Simulation summary

| crystal | space group | case | theory | remark | electron-phonon resistivity at 300 K [micro-ohm cm] | experiment |
|---|---|---|---|---|---|---|
| Hf<sub>3</sub>Pb | #139 | - | r²SCAN | - | 38.2 | - |
| Ti (titanium) | #225 | - | r²SCAN | - | 39.7 | Ti (phase not stated): resistivity = 42 μΩ cm (273 K, bulk metal) |
| Pt<sub>2</sub>Si (diplatinum silicide) | #139 | (001) biaxial strain, ε = +1.5% | GGA-PBEsol | - | 5.0 | Pt2Si (I4/mmm): resistivity = 35.2 μΩ cm (film, 295 K, four-point probe) |
| hcp silver | - | P = 1.5 GPa | GGA-PBEsol | - | 1.9 | Ag (Fm-3m) at ambient pressure: resistivity = 1.63 μΩ cm (bulk) |
| N1 Sc2 Tl1 | #194 | - | GGA-PBEsol | - | 17.8 | - |
| fcc palladium | - | - | GGA-PBEsol | doubtful | 8.3 | resistivity = 10.8 μΩ cm (bulk value) |
| bcc tungsten | - | (001) in-plane biaxial strain of -3%, no out-of-plane cell relaxation | r²SCAN | - | 4.2 | unstrained W (Im-3m): resistivity = 5.5 μΩ cm (293 K) |
| AlB2-type magnesium diboride | - | -1% axial strain in the [11-20] direction | r²SCAN | - | 6.4 | unstrained MgB2 (P6/mmm): resistivity = 9.6 μΩ cm (polycrystal, 300 K) |
| Pd<sub>3</sub>AuTl<sub>2</sub>Se | #129 | - | r²SCAN | - | 73.7 | - |
| Ca<sub>2</sub>MgPd<sub>2</sub> | #71 | - | GGA-PBEsol | - | 6.8 | - |
| ScZrCd | I4mm | - | GGA-PBEsol | - | 39.4 | - |
| Ti<sub>2</sub>AlC MAX phase | #194 | (0001) biaxial strain, ε = +1% | GGA-PBEsol | - | 11.6 | unstrained Ti2AlC (P63/mmc): resistivity = 22.7 μΩ cm (ceramic) |